DFT-r2SCAN run on HfZr₂N₄ (No. 62) finished: volume = 12.1 Å3/atom
SG4 run on V₆Sn₂O (No. 225) finished: volume = 13.6 Å3/atom
r2SCAN+rVV10 run on Cu2ZnSnTe2Se2 (C2) finished: volume = 25.4 Å3/atom
DFT-PBEsol run on TlCdRhF₆ (No. 149) finished: volume = 17.9 Å3/atom
rVV10 run on Pb₃Bi₂Se₆ (No. 166) finished: volume = 30.2 Å3/atom
WC run on CoSn₂ (No. 225), +1% (001) biaxial strain finished: volume = 19.4 Å3/atom; vs experimental value: unstrained CoSn2 (I4/mcm): volume 18.42 Å³/atom (diffraction)
DFT-r2SCAN run on VGa (No. 123) finished: volume = 14.0 Å3/atom
PET-OMAD-S (machine-learned potential) run on orthorhombic LaTiO₃ (No. 62), under uniaxial strain of -0.8% in the [001] direction finished: volume = 12.3 Å3/atom; vs experimental value: unstrained LaTiO3 (Pnma): volume 12.52 Å³/atom (diffraction)
DFT-r2SCAN run on Nb5B2Sb (I4/mcm) finished: volume = 15.3 Å3/atom
DFT-r2SCAN run on Hf₄O₂N₃ (No. 8) finished: volume = 12.2 Å3/atom
DFT-PBEsol run on ordered Sn₀.₅Ge₀.₂₅Si₀.₂₅ (No. 25) finished: volume = 27.7 Å3/atom
DFT-r2SCAN run on Sc6IrP2 (P-62m) finished: volume = 19.4 Å3/atom
HSE06+D3(BJ) run on ordered ZrS₁.₂₅Se₀.₇₅ (No. 6) finished: volume = 22.4 Å3/atom
DFT-r2SCAN run on LuPd₂Si (No. 62) finished: volume = 16.9 Å3/atom
DFT-r2SCAN run on Tl₄CaU₃O₁₂ (No. 229) finished: volume = 16.3 Å3/atom
DFT-r2SCAN run on Pd₃AgS (No. 28) finished: volume = 17.5 Å3/atom
DFT-r2SCAN run on URh6Pb (P4/mmm) finished: volume = 15.9 Å3/atom
AM05 run on ordered Cd₀.₂₅Zn₀.₇₅O (No. 38) finished: volume = 13.6 Å3/atom
MACE-MPA-0 (machine-learned potential) run on Rb₂LiSb (No. 216) finished: volume = 34.2 Å3/atom
r2SCAN+U run on Ba2Ni(BO3)2 (C2/m) finished: volume = 12.4 Å3/atom
DFT-r2SCAN run on K2BiSi3O9 (R3) finished: volume = 15.8 Å3/atom
r2SCAN+rVV10 run on Ag₃P (No. 220), NM calculation finished: volume = 18.2 Å3/atom
DFT-r2SCAN run on MgZr₂CN₂ (No. 164) finished: volume = 12.1 Å3/atom
DFT-r2SCAN run on MgLaAu2Zn2 (P-3m1) finished: volume = 20.5 Å3/atom